crystal & symmetry & case & theory & result & measured \\
\hline
rhombohedral SbAs (antimony arsenide) & R3m, rhombohedral & (0001)-oriented surface & r2SCAN+D4 & surface energy per unit area 0.28 J m-2 & - \\
rhombohedral Rb$_3$CrCl$_6$ & R-3c, rhombohedral & - & r2SCAN+U+rVV10 & specific heat at constant volume at 298 K 0.454 J/g·K & - \\
orthorhombic FeTa$_2$Se$_5$ & Cmcm, orthorhombic & - & r2SCAN+rVV10 & electronic density of states N(E$_F$) with SO coupling 0.09 per eV per atom & - \\
Ti4IrBi2 & I4/mcm & - & r2SCAN meta-GGA & N_3d(E$_F$) of Ti in states/(eV·Ti atom) 0.55; N_5d(E$_F$) of Ir in states/(eV·Ir atom) 0.16; N_6s(E$_F$) of Bi in states/(eV·Bi atom) 0.003; N_6p(E$_F$) of Bi in states/(eV·Bi atom) 0.066 & - \\
2H-tungsten(IV) telluride & - & - & r2SCAN+rVV10 & Pugh's ductility index (B/G) 1.25; speed of sound (longitudinal) 2.98 km/s; shear wave velocity 1.85 km/s; average elastic wave velocity v$_m$ 2.04 km/s; θ$_{Debye}$ 206 K; glass limit of κ$_{lat}$ 0.43 W m⁻¹ K⁻¹ & WTe2 (Pmn21): Debye temperature = 134 K (from the heat capacity) \\
orthorhombic LiH$_6$I & Immm, orthorhombic & - & r2SCAN+rVV10 & effective mass of electrons 0.96 m_0 & - \\
tetragonal ordered Zr$_{0.5}$Ti$_{0.5}$V$_2$ & I-4m2, tetragonal & - & r2SCAN meta-GGA & G-modulus 13.0 GPa; Young's modulus 37.7 GPa; Poisson's ratio σ 0.44; crystal density 5.94 g/cm³; B 113 GPa; universal anisotropy 1.9 & - \\
tetragonal BaPdPtSb$_2$ & I4/mmm, tetragonal & - & r2SCAN+rVV10 & imaginary part of the interband dielectric function at 0.5 eV 36; imaginary part of the interband dielectric function at 0.75 eV 25; imaginary part of the interband dielectric function at 1 eV 20; imaginary part of the interband dielectric function at 1.25 eV 16; imaginary part of the interband dielectric function at 1.5 eV 17; imaginary part of the interband dielectric function at 2 eV 13 & - \\
tetragonal AgIn$_2$AsTe$_2$ & I-4m2, tetragonal & - & HSE06 hybrid DFT & calculated VBM–CBM gap 0.52 eV & - \\
orthorhombic TaPd$_2$ & Immm, orthorhombic & ε$_{biax}$ = -1.5% in the (100) plane & HSE06 hybrid DFT & lowest optical phonon frequency at Γ (imaginary shown as negative) 123.5 cm-1 & - \\
tetragonal K$_2$MnFeCl$_6$ & I4/m, tetragonal & - & HSE06 hybrid DFT & maximum absolute local magnetic moment on Mn (atomic-sphere integration) 4.47 μ_B; maximum absolute local magnetic moment on Fe (atomic-sphere integration) 3.60 μ_B & - \\
NaMoSbO5 & P21/c & (100) surface, ending in Sb over O, from the bulk band edges & HSE06 hybrid DFT & surface ionisation energy 6.20 eV & - \\
cubic NbN (100) on top of monoclinic Lu$_2$Si$_2$O$_7$ (110) & - & - & r2SCAN+rVV10 & smallest cross-interface atomic separation 2.15 Å; interface dipole Δ -0.374 eV & - \\
monoclinic NaSrSiTe$_3$ & C2/m, monoclinic & - & r2SCAN meta-GGA & bulk elastic modulus 19 GPa & - \\
cubic V (vanadium metal) & Fd-3m, cubic & (001)-oriented surface, 8.0 Å thick layer & r2SCAN meta-GGA & mean nearest-neighbor separation 2.370 Å; separation of the film's two opposite outermost atomic planes 6.754 Å; shortest interatomic distance 1.969 Å & - \\
orthorhombic YSc$_5$Rh$_6$ & Cmmm, orthorhombic & - & r2SCAN meta-GGA & N_4d(E$_F$) of Y in states/(eV·Y atom) 0.22; N_3d(E$_F$) of Sc in states/(eV·Sc atom) 0.22; N_4d(E$_F$) of Rh in states/(eV·Rh atom) 0.25 & - \\